A neutral vacancy on the copper sublattice (8-fold site) in CaCu5 (P6/mmm) (Ca-rich case, periodic cell with 36 atoms) was studied in LDA (remark: doubtful: it includes the strain energy of another functional's geometry), where its E_form equals 1.2 eV. Within a calculation of effective masses (r²SCAN on HSE06+D3's structure, without spin-orbit coupling), PbSnI4 (C2/m) is found to have a m_h* along the lightest direction of 0.64 m_e, a hole effective mass in the heaviest direction of 1.17 m_e, a VB1–VB2 splitting at the VBM of 1.29 eV, a smallest vertical gap to the next band up among states near the conduction band edge of 0.34 eV, a minimum splitting between the top two valence bands near the VBM of 0.52 eV and an energy of the lowest opposite-spin conduction state above the conduction band minimum of 0.00 eV. TiGeSi2O8 (Immm) (+2% biaxial strain in the (100) plane) was studied in WC, where its theoretical lowest direct bandgap equals 1.660 eV. Within HSEsol, Ba2SbCl3 (Pnma) is found to have a theoretical VBM–CBM gap of 1.5 eV. β-cristobalite SiO2 (I-42d) (under biaxial strain of +1% in the (001) plane) was studied in rSCAN, where its average volume per atom equals 15 Å3/atom. Measurements on unstrained SiO2 (P3221) find a volume of 12.57 Å³/atom (diffraction). Within PBE+rVV10L, MgZnO2 (P-4m2) (+1% biaxial strain in the (100) plane) is found to have a hole effective mass (harmonic mean over directions) of 0.784 m_e, a strain energy of 1.485 meV/atom and a mean biaxial stress (tension positive) of 2.114 GPa. Within r2SCAN, PaO(IO4) (P2_12_12_1) is found to have a ΔE_f of -2.0 eV per atom. Within PBE+D3(BJ), a sheet of As2Se3 (C2/m) (4 layers) is found to have a cleavage energy of 0.5 J/m2. Within vdW-DF3-opt2, SrCa3Br4F4 (P4mm) is found to have a theoretical lowest direct bandgap of 5.04 eV. Within LAK, orthorhombic Ca2Si (Pnma) is found to have an average volume per atom of 27 Å3/atom. NaLaVO4 (P4/nmm) was studied in r²SCAN+U, where its average volume per atom equals 13 Å3/atom. Within PBE, CaEuH4 (P21/m) is found to have a net magnetization of 1.2 Bohr magnetons per atom. PbPdF6 (R-3) was studied in PBEsol, where its ΔE_f equals -1.7 eV per atom. Within PBE, Ho3Tl2 (P4/mbm) (remark: 4f levels left out) is found to have a theoretical VBM–CBM gap of 0.0 eV. TaWN2 (P-6m2) was studied in r2SCAN, where its net magnetization equals 0.0 Bohr magnetons per atom. NiCuSn2 (P-3m1) (constrained to the AuCuSn2 lattice) was studied in PBEsol, where its average nearest-neighbor distance ⟨d_NN⟩ equals 2.665 Å and its mean bond length between the Ni site and its 8 nearest neighbours equals 2.689 Å. ZnAl3TiN5 (P6_3mc) was studied in r2SCAN, where its density equals 4.19 g/cm³, its energy relative to the most stable decomposition products equals 24 meV/atom and its cohesive energy per atom equals 5.47 eV per atom. NiCu2Al (F-43m) was studied in EAM (force field), where its wavenumber of the lowest-lying optical phonon at the Brillouin zone centre (negative if imaginary) equals 168.9 1/cm. NaLiMg3Te4 (P-43m) was studied in HSEsol, where its net magnetization equals 0.0 Bohr magnetons per atom. HoIn3 (Pm-3m) was studied in PBEsol, Reuss's bound at 300 K, where its Reuss lower bound on the bulk modulus at room temperature from GGA-PBEsol equals 59.9 GPa. Ag3Rh (P-6m2) (constrained to the Ru3Rh lattice) was studied in PBEsol (remark: doubtful), where its spin polarization ratio near the Fermi energy equals -18.99 % and its largest local magnetic moment (spin contribution) equals 0.195 μB. ordered W0.5Mo0.5F3 (P2/c) was studied in r²SCAN+U, where its theoretical lowest direct bandgap equals 3.81 eV. LaCu2 (P6/mmm) was studied in r2SCAN, where its average volume per atom equals 21 Å3/atom. When it is measured, the volume is 20.81 Å³/atom (diffraction). AuCrO2 (C2/m) was studied in rSCAN (remark: doubtful), where its hole effective mass (harmonic mean over directions) equals 0.704 m_e.